First-principles data

r2SCAN+rVV10 gives LaCoB in P4/nmm a resistivity times mean free path along worst axis of 29.9 ×10⁻¹⁶ Ω m² and a spin polarisation of current of 3 %.

DFT-r2SCAN predicts that V2CrCoIr2Al2 in P-4m2 has a sizes of spin moments (with spin-orbit coupling, V) of 0.78 μB, a sizes of spin moments (with spin-orbit coupling, Cr) of 1.84 μB, a sizes of spin moments (with spin-orbit coupling, Co) of 1.51 μB and a net spin moment (with spin-orbit coupling) of 1.01 μB per formula unit.

r2SCAN+rVV10 shifted to the HSE06 gap gives In2HfF6 in P-3m1 a refractive index at long wavelengths of 1.97, an electronic permittivity of 3.89, a refractive index at 589 nm of 2.25, a birefringence at long wavelengths of 0.452, a birefringence at 589 nm of 0.793 and an onset of direct absorption at 1 per μm of 2.59 eV.

DFT-r2SCAN predicts that LaAg4 in I4/mmm has an interband ε2 (0.5 eV) of 66, an interband ε2 (0.75 eV) of 34, an interband ε2 (1 eV) of 21, an interband ε2 (1.25 eV) of 22, an interband ε2 (1.5 eV) of 28 and an interband ε2 (2 eV) of 9.3.

DFT-r2SCAN gives CrNi5 in Cmmm an absorption of a small sphere in water (400 to 700 nm) of 12 μm²/μm³ and an absorption of a small sphere in water (700 to 1350 nm) of 3.0 μm²/μm³.

r2SCAN with HSE06 band edges predicts that the point defect O_As in löllingite (FeAs2) (in the growth environment that most promotes this defect) has a formation energy with Fermi level in mid gap of 2.46 eV.

r2SCAN+rVV10 gives BiB4O6(OH)3 in P-1 a mean Bader basin volume (Bi) of 18.4 Å³, a mean Bader basin volume (H) of 1.6 Å³, a mean Bader basin volume (B) of 1.4 Å³ and a mean Bader basin volume (O) of 15.4 Å³.

r2SCAN+rVV10 shifted to the HSE06 gap gives C13H8Br2INO in P-1 a refractive index at long wavelengths of 2.03, an electronic permittivity of 4.11, a refractive index at 589 nm of 2.22, a birefringence at long wavelengths of 0.746, a birefringence at 589 nm of 1.066 and an onset of direct absorption at 1 per μm of 2.81 eV.

SG4 gives the neutral point defect Vac_Al (13-fold site) in Ir3Al4 in R-3m (28-atom cell, Al-rich growth conditions) (remark: doubtful: it includes the strain energy of another functional's geometry) a formation energy of 3.73 eV.

DFT-HSE06 gives Mn2Fe3Ti(PO4)6 in P1 a sizes of the largest moments within atomic spheres (Mn) of 4.29 μB, a sizes of the largest moments within atomic spheres (Fe) of 4.02 μB and a sizes of the largest moments within atomic spheres (O) of 0.10 μB.

DFT-r2SCAN gives Pr2RhNpO8 in P-1 a nearest neighbours (Np–O) of 1.95 Å, a nearest neighbours (Rh–O) of 1.97 Å and a nearest neighbours (Pr–O) of 2.37 Å.

DFT-r2SCAN gives Mg2AgSn in P4/mmm a colour CIELAB (L*) of 85, a colour CIELAB (a*) of -3, a colour CIELAB (b*) of -4 and a colour CIELAB (C*) of 5.

DFT (LDA) predicts that NiAs-type TiSe has a volume of 16.1 Å³ per atom. In experiments on it, the volume is 17.06 Å³/atom (diffraction).

DFT-HSE06 gives the point defect Lu_Cr in bcc Cr (1 out of 32) a density of states within about 0.4 eV of the Fermi level of 0.419 states/eV per atom.

DFT-r2SCAN predicts that LaNi2Au in Pmma has a bulk modulus of 103 GPa.

r2SCAN+U predicts that hexagonal perovskite BaNiO3 has an elastic constant (C11) of 172 GPa, an elastic constant (C12) of 65.7 GPa, an elastic constant (C13) of 37.1 GPa, an elastic constant (C33) of 275 GPa and an elastic constant (C44) of 6.3 GPa.

DFT-r2SCAN gives TaCo3B2 in P6/mmm a states at the Fermi level of 0.45 per eV per atom.

r2SCAN+rVV10 with HSE06 band edges gives Na3As (0001) [P63/mmc] covered by Ni2In3 (0001) [P-3m1] (remark: this method failed a lab check: a barrier's change between two metals on one substrate) an electron barrier of -0.40 eV and a hole barrier of 1.11 eV.

DFT-r2SCAN predicts that Ag4Ga5Al in P2/m has a states at the Fermi level per eV per atom of its element (Ag 4d) of 0.056, a states at the Fermi level per eV per atom of its element (Ga 4s) of 0.093, a states at the Fermi level per eV per atom of its element (Ga 4p) of 0.30 and a states at the Fermi level per eV per atom of its element (Al 3p) of 0.17.

DFT-r2SCAN predicts that IrAu8 in I4/mmm has a states at the Fermi level of 0.53 per eV per atom.

DFT-r2SCAN predicts that KH2PO4 in P21/c has an elastic constant (C44) of 11.4 GPa, an elastic constant (C55) of 13.4 GPa, an elastic constant (C66) of 16.1 GPa, an elastic constant (C15) of -2.9 GPa, an elastic constant (C25) of 0.2 GPa and an elastic constant (C35) of -0.9 GPa.

r2SCAN+rVV10 predicts that In-Ga-Zn-O glass (cation ratio In:Ga:Zn = 61:32:7) (remark: a learned potential made the glass) has a harmonic heat capacity (100 K) of 0.179 J/(g K), a harmonic heat capacity (150 K) of 0.259 J/(g K), a harmonic heat capacity (200 K) of 0.320 J/(g K), a harmonic heat capacity (250 K) of 0.365 J/(g K), a harmonic heat capacity (300 K) of 0.398 J/(g K) and a harmonic heat capacity (400 K) of 0.439 J/(g K).

DFT-r2SCAN predicts that Hf3SiO8 in I-42m has a net magnetic moment of 0.00 μB per atom.

r2SCAN + SOC gives holes in GeSe in R-3m (remark: The undoped crystal's own electrons and holes change the coefficient by 10 μV/K or more up to 10¹⁹ per cm³ at 300 K, up to 10²⁰ at 600 K and up to 10²⁰ at 900 K, and the second set's often at heavier doping and lower temperature too. Those values, of which some even have their sign reversed, hang on the gap, and on giving electrons and holes the same relaxation time. r2SCAN usually makes a gap too narrow. HSE06 gives these bands a gap of 0.23 eV) a Seebeck coefficient at 300 K (doping 1e+18 per cm³) of -83 μV/K, a Seebeck coefficient at 300 K (doping 1e+19 per cm³) of 181 μV/K and a Seebeck coefficient at 300 K (doping 1e+20 per cm³) of 88 μV/K.

LDA (VWN) gives Sr2Ir4CuSb3 in P-4m2 a density of states within about 0.4 eV of the Fermi level of 0.530 states/eV per atom.

DFT-HSE06 predicts that the (010) face of Ba2Y2O5 in C2/m (6.4 Å thick film) has a surface electron affinity of 0.96 eV.

r2SCAN+rVV10 predicts that a self-trapped hole (STH) in hexagonal BN (remark: The perfect crystal gains by a distortion that a defect or a carrier set off in another calculation, so it is probably unstable at 0 K, and these numbers are for the undistorted form; no self-trapped carrier was found) has a trapping energy of 0.00 eV.

DFT-r2SCAN gives SrIrGaSn in R3m a mean Bader basin volume (Sr) of 20.2 Å³, a mean Bader basin volume (Ir) of 28.8 Å³, a mean Bader basin volume (Ga) of 18.4 Å³ and a mean Bader basin volume (Sn) of 29.0 Å³.

PET-OMAD-S (machine-learned potential) predicts that ZrTiSn2S8 in C2/m has a lowest optical phonon at the zone centre (negative if imaginary) of 34.67 cm⁻¹.

DFT-r2SCAN predicts that CuMg2V2O8 in P21/c has a rms displacement at 298 K (Cu, a) of 0.075 Å, a rms displacement at 298 K (Cu, b) of 0.062 Å, a rms displacement at 298 K (Cu, c) of 0.081 Å, a rms displacement at 298 K (Mg, a) of 0.076 Å, a rms displacement at 298 K (Mg, b) of 0.078 Å and a rms displacement at 298 K (Mg, c) of 0.073 Å.

DFT-r2SCAN gives Zr6C2N in P-31m an elastic constant (C11) of 296 GPa, an elastic constant (C12) of 53.8 GPa, an elastic constant (C13) of 58.8 GPa, an elastic constant (C33) of 259 GPa, an elastic constant (C44) of 9.8 GPa and an elastic constant (C15) of 33.9 GPa.

HISS gives D019 Fe3Sn in P63/mmc (+1.8% shear strain between [11-20] and [0001]) a net magnetic moment of 2.22 μB per atom. Experimentally, unstrained Fe3Sn (P63/mmc) has a saturation moment per atom of 1.7 μB (single crystal, 2 K, SQUID magnetometry).